crystal & symmetry & system & observed & method & remark & result \\
\hline
BiPd$_{2}$La & #194 & - & - & r²SCAN & - & real relative permittivity (n² − k²) at 633 nm 2.4; imaginary relative permittivity (2nk) at 633 nm 5.9 \\
Pa$_{3}$P$_{4}$ & #220 & - & - & r²SCAN & - & bare intraband plasma frequency ħω_p 2.32 eV; lowest volume plasmon energy E$_{p}$ 17.82 eV; total solar absorptance of an opaque surface 52 %; luminous transmittance T$_{lum}$ for a 10 nm thin film 19 %; mean interband ε″ (800–2500 nm) 17 \\
Ge$_{3}$P$_{4}$ & #215 & - & - & r²SCAN & - & elastic tensor component C$_{11}$ 113 GPa; elastic tensor component C$_{12}$ 39.8 GPa; elastic tensor component C$_{44}$ 58.7 GPa \\
YNi11Si & C2/m & - & - & r2SCAN + spin-orbit coupling & - & orbital magnetic moment of yttrium with spins along the b axis -0.002 μ_B \\
MgO & Fm-3m & B on Mg's site next to N on O's site & - & r²SCAN & B_Mg–N_O(+4) has rearranged away from the named sites; B_Mg–N_O(+4) may not be converged & binding energy of the complex (B$_{\mathrm{Mg}}^{+1}$ + N$_{\mathrm{O}}^{+3}$ → (B$_{\mathrm{Mg}}$–N$_{\mathrm{O}}$)$^{+4}$, positive if bound) 3.39 eV \\
Cd$_{3}$LiKO$_{4}$ & #8 & point defect P$_{\mathrm{O}}$ (site 1 of 4), site fraction 1/12 & - & HSE06 & - & calculated largest spacing between adjacent energy levels near the Fermi level 1.224 eV; calculated HOMO-LUMO gap 1.224 eV; total spin moment m$_{s}$ of the cell 1 μ_B; highest spin magnetic moment among all atomic sites 0.464 μ_B \\
iron tetraboride & #58 & - & bulk modulus = 252 GPa (orthorhombic Pnnm, 300 K, single crystal X-ray diffraction in diamond anvil cell) & r²SCAN & - & incompressibility 283 GPa \\
MnCaO$_{2}$ & #59 & - & - & r2SCAN+U & - & E_above_hull 19 meV/atom; crystallographic density D$_{x}$ 4.29 g/cc \\
tetragonal SrHCl(001) grown on TiO$_{2}$(100) [P4$_{2}$/mnm], lattice match 2 & - & - & - & r2SCAN+rVV10 with HSE06 band edges & - & valence band discontinuity ΔE$_{v}$ (positive if higher in the film) 1.40 eV; conduction band discontinuity ΔE$_{c}$ (positive if higher in the film) 3.06 eV \\
Co$_{4}$EuCeSi$_{4}$ & #123 & - & - & r²SCAN & - & plasma frequency ω$_{p}$ 3.29 eV; root-mean-square Fermi velocity 3.21 ×10⁵ m/s; ρ·λ 16.5 ×10⁻¹⁶ Ω m²; minimum plasma energy ħω_p 2.95 eV; ħω_p (max) 3.44 eV; ρ × λ (best axis) 14.5 ×10⁻¹⁶ Ω m² \\
ScYGe & #139 & - & - & r²SCAN & - & incompressibility 76 GPa \\
FePt3 & I4/mmm & - & - & r²SCAN & - & CIE L* 85; CIELAB red-green coordinate a* 1; CIELAB b* 0.00; C* value in CIELAB color space 1 \\